AgZn (Pm-3m) by measurement -> formation enthalpy -13 kJ/mol
Cu3SbSe4 (I-42m, powder, 298 K) by measurement -> formation enthalpy -179 kJ/mol
NiO (R-3m, powder, 298 K) by measurement -> formation enthalpy -240 kJ/mol
Cs2NaGdCl6 (Fm-3m, ideal cryolite (elpasolite), cubic, 298 K) by measurement -> formation enthalpy -2380 kJ/mol
FeAg2SnS4 (I-42m, powder, 298 K) by measurement -> formation enthalpy -345 kJ/mol
La2Sb (I4/mmm, 300 K) by measurement -> formation enthalpy -294 kJ/mol
Ag3Sn (Pmmn, 298.15 K) by measurement -> formation enthalpy -19 kJ/mol
Ag3Sn (Pmmn, extrapolated from measurements at 327 to 427 K, at 298 K, by electromotive force measurements) by measurement -> formation enthalpy -19 kJ/mol